Calculated properties

Within r2SCAN+U, LiPuO<sub>3</sub> (Pnma) is found to have a calculated band-gap energy of 0.73 eV.
Within DD-r2SCANH with spin-orbit coupling, YBi<sub>5</sub>Ti<sub>3</sub>MoO<sub>18</sub> (P1) is found to have a calculated band-gap energy of 3.21 eV.
Within DFT-HSE06, CaNb<sub>2</sub>S<sub>4</sub> (Pbcm) is found to have a calculated band-gap energy of 1.11 eV.
Within DFT-r2SCAN, ScZrRuCu (F-43m) is found to have a calculated band-gap energy of 0.00 eV.
Within DFT-HSE06, YMnO<sub>4</sub> (I4<sub>1</sub>/amd) is found to have a calculated band-gap energy of 3.10 eV.
ZrP2Se6 (P42/m) was studied in r2SCAN+rVV10, where its calculated band-gap energy equals 1.27 eV.
LaNbSe<sub>4</sub> (C2/c) was studied in mTASK, where its calculated band-gap energy equals 0.39 eV.
KYbSiS<sub>4</sub> (P2<sub>1</sub>) was studied in HSEsol, where its calculated band-gap energy equals 2.07 eV. As measured, KYbSiS4 (monoclinic) has a band gap of 2.34 eV (single crystal).
Within DD-r2SCANH with spin-orbit coupling, Hg<sub>2</sub>CdZnS<sub>4</sub> (P-4) is found to have a calculated band-gap energy of 1.27 eV.
Within GW (G0W0 from PBE), MgZn<sub>2</sub>O<sub>3</sub> (I-4m2) is found to have a calculated band-gap energy of 2.98 eV. In the lab, MgZn2O3 (alloy, P63mc) shows a band gap of 3.99 eV (film, optical transmission).
Within DFT-HSE06, Ti<sub>4</sub>AuC<sub>2</sub>Sb (P-6m2) is found to have a calculated band-gap energy of 0.00 eV.
Li<sub>4</sub>TaO<sub>5</sub> (I4/m) was studied in DFT-HSE06, where its calculated band-gap energy equals 0.00 eV.
CaTe (Pm-3m) was studied in DFT-HSE06, where its calculated band-gap energy equals 0.37 eV. In experiments on CaTe (Fm-3m), the optical gap is 4.1 eV.
Al<sub>2</sub>GeO<sub>4</sub>(OH)<sub>2</sub> (C2/c) was studied in GW (G0W0 from r2SCAN), where its calculated band-gap energy equals 7.82 eV.
Within DFT-HSE06, SrSnPbTe3 (#44) (lattice fixed to that of CaSnPbTe3) is found to have a calculated band-gap energy of 1.25 eV.
In<sub>2</sub>GaN<sub>3</sub> (P-3m1) was studied in DFT-HSE06, where its calculated band-gap energy equals 1.48 eV.
Within DFT-HSE06, SmCoSb<sub>2</sub> (P4/nmm) (remark: 4f levels left out) is found to have a calculated band-gap energy of 0.00 eV.
Pd<sub>5</sub>Au<sub>2</sub>Zn (I4/mmm) was studied in DFT-HSE06, where its calculated band-gap energy equals 0.00 eV.
Within HISS, V<sub>5</sub>W<sub>2</sub>Cr (I4/mmm) is found to have a calculated band-gap energy of 0.00 eV.
nickel orthotellurate (Ni<sub>3</sub>TeO<sub>6</sub>) (Ia-3) was studied in DFT-HSE06, where its calculated band-gap energy equals 3.02 eV. In the lab, Ni3TeO6 (R3) shows a band gap of 2.6 eV (single crystal, optical transmittance).
Within GW (G0W0 from HSE06), magnesium peroxide (MgO<sub>2</sub>) (Pa-3) (-2% (001) biaxial strain) is found to have a calculated band-gap energy of 8.50 eV. When MgO2 (Pa-3) is measured, the optical gap is 4.41 eV (nanostructure, UV-Vis absorption).
Ba<sub>6</sub>Al<sub>4</sub>(B<sub>6</sub>O<sub>13</sub>)(B<sub>6</sub>O<sub>14</sub>)(BO<sub>3</sub>)<sub>2</sub> (P-1) was studied in AM05, where its calculated band-gap energy equals 4.71 eV.
AgBiTe2 (R3m) was studied in DFT-HSE06 (remark: doubtful: it relaxed to a cell whose proportions differ from the given one's by over 8%), where its calculated band-gap energy equals 1.19 eV. In the lab, AgBiTe2 (rocksalt (B1), Fm-3m) shows a band gap of 0.3 eV.
C<sub>4</sub>H<sub>10</sub>SeSn (P2<sub>1</sub>/c) was studied in DFT-HSE06, where its calculated band-gap energy equals 4.11 eV.